Computed values

chalcopyrite ZnGeAs2 (space group I-42d), Zn vacancy, in the growth that favours it most / r2SCAN with HSE06 band edges / formation energy with Fermi level in mid gap 1.16 eV
orthorhombic Ba3SrO4 (space group Cmmm, no. 65), (130)-oriented surface, a half layer of BaSr termination above O, from the bulk band edges / HSE / surface electron affinity -0.33 eV
α-Sr2VO4, -1.5% (100) biaxial strain / r²SCAN / volume 12.9 Å³/atom; vs measured: unstrained Sr2VO4 (I4/mmm): volume 13.22 Å³/atom (diffraction)
cubic Sc6Pd7Al16 (space group Fm-3m, no. 225) / r²SCAN / formation energy -0.77 eV/atom
Ca4LuO(BO3)3 (space group Cm) / r²SCAN / r2SCAN gap without the coupling 5.12 eV
orthorhombic Rb2Te3 (space group Immm, no. 71) / r2SCAN+rVV10 / distance to the next valence band 0.21 eV
Ba2ErSbO6 (space group Fm-3m) / r²SCAN / highest NQR line (O) 1.24 MHz
orthorhombic LaNiSi2 (space group Cmmm, no. 65) / r²SCAN / states at the Fermi level per eV per atom of its element (La 5d) 0.54 / states at the Fermi level per eV per atom of its element (La 4f) 0.072 / states at the Fermi level per eV per atom of its element (Ni 3d) 0.64 / states at the Fermi level per eV per atom of its element (Si 3p) 0.23